{"formula": "Cs2NiF6", "sg": "Fm-3m", "xc": "r2SCAN+U", "S_vib(50 K) [J/(mol K)]": 49.5, "S_vib(100 K) [J/(mol K)]": 110.7, "S_vib(200 K) [J/(mol K)]": 205.2, "S_vib(298 K) [J/(mol K)]": 275.4, "S_vib(600 K) [J/(mol K)]": 417.6, "S_vib(1000 K) [J/(mol K)]": 528.3}
{"formula": "amorphous Co91Ta5Zr4", "xc": "r2SCAN", "remark": "a learned potential made the glass; some cells are partly ordered", "S_vib at T = 300 K [k_B per atom]": 3.73, "zero-point energy (ZPE) [meV atom⁻¹]": 34.9}
{"formula": "MgGeO3 ilmenite", "xc": "r2SCAN", "average linear CTE at 300 K [ppm/°C]": 6.843, "CTE perpendicular to c at 300 K [ppm/°C]": 6.085, "αc at 300 K [ppm/°C]": 8.359, "average Grüneisen parameter at 300 K": 1.296, "isobaric heat capacity at 300 K [J/(mol K)]": 88.05, "entropy (298.15 K) [J/(mol K)]": 67.40, "expt.": "linear thermal expansion coefficient 7.77 10⁻⁶/K (333 K, X-ray powder diffraction), linear thermal expansion coefficient 6.84 10⁻⁶/K (in the basal plane, 315 K, X-ray powder diffraction); MgGeO3 (phase not stated): standard entropy 70.5 J/(mol K) (298 K)"}
{"formula": "LiAl(SeO4)2", "sg": "C2", "xc": "r2SCAN, harmonic, at constant volume", "Cv (r2SCAN, harmonic, T = 298 K) [J/(mol K)]": 205}
{"formula": "YBiPdSe3", "sg": "Cmcm", "xc": "r2SCAN+rVV10", "E_above_hull [meV atom⁻¹]": 105, "crystal binding energy relative to isolated atoms [eV/atom]": 4.29, "DOS(EF) [per eV per atom]": 0.04, "unenhanced Sommerfeld coefficient γ [mJ/(mol K²)]": 0.60, "theoretical density [g/cm³]": 7.27, "heat of formation with spin-orbit effects included [eV/atom]": -1.023}
{"formula": "Y2RuPtC", "sg": "P4/mmm", "xc": "r2SCAN", "E_above_hull [meV atom⁻¹]": 95, "crystal binding energy relative to isolated atoms [eV/atom]": 6.26, "DOS(EF) [per eV per atom]": 0.43, "unenhanced Sommerfeld coefficient γ [mJ/(mol K²)]": 5.10, "theoretical density [g/cm³]": 8.72, "heat of formation with spin-orbit effects included [eV/atom]": -0.673}
{"formula": "HfGeS", "sg": "P4/nmm", "xc": "PBEsol", "entropy (298.15 K) [J/(mol K)]": 87.99}
{"formula": "Sr2MgReO6", "sg": "C2/m", "xc": "r2SCAN", "E_above_hull [meV atom⁻¹]": 0.0, "crystal binding energy relative to isolated atoms [eV/atom]": 5.71, "DOS(EF) [per eV per atom]": 0.35, "unenhanced Sommerfeld coefficient γ [mJ/(mol K²)]": 8.1, "theoretical density [g/cm³]": 6.53, "heat of formation with spin-orbit effects included [eV/atom]": -2.717}
{"formula": "Zr6Fe16Si7", "sg": "I4/mmm", "xc": "r2SCAN", "E_above_hull [meV atom⁻¹]": 66, "crystal binding energy relative to isolated atoms [eV/atom]": 5.29, "DOS(EF) [per eV per atom]": 0.78, "unenhanced Sommerfeld coefficient γ [mJ/(mol K²)]": 53.7, "theoretical density [g/cm³]": 6.88}
{"formula": "In2Ga2Al", "sg": "P4/mbm", "xc": "r2SCAN", "E_above_hull [meV atom⁻¹]": 131, "crystal binding energy relative to isolated atoms [eV/atom]": 2.68, "DOS(EF) [per eV per atom]": 0.41, "unenhanced Sommerfeld coefficient γ [mJ/(mol K²)]": 4.90, "theoretical density [g/cm³]": 6.11}
{"formula": "Ca3Mg3In8", "sg": "Immm", "xc": "r2SCAN", "E_above_hull [meV atom⁻¹]": 40, "crystal binding energy relative to isolated atoms [eV/atom]": 2.57, "DOS(EF) [per eV per atom]": 0.31, "unenhanced Sommerfeld coefficient γ [mJ/(mol K²)]": 10.4, "theoretical density [g/cm³]": 5.09}
{"formula": "ZrMnNi4", "sg": "F-43m", "xc": "r2SCAN", "E_above_hull [meV atom⁻¹]": 0.0, "crystal binding energy relative to isolated atoms [eV/atom]": 4.98, "DOS(EF) [per eV per atom]": 0.62, "unenhanced Sommerfeld coefficient γ [mJ/(mol K²)]": 8.76, "theoretical density [g/cm³]": 8.24}